Computed values

CuMgSi in P63/mmc, No. 194; r²SCAN; volume 15.4 Å³/atom
spinel V2MgO4 in Fd-3m, No. 227, +1% biaxial strain in the (001) plane; GGA-PBEsol (remark: not the ground state); volume 10.4 Å³/atom [experimental value: unstrained V2MgO4 (Fd-3m): volume = 10.66 Å³/atom (diffraction)]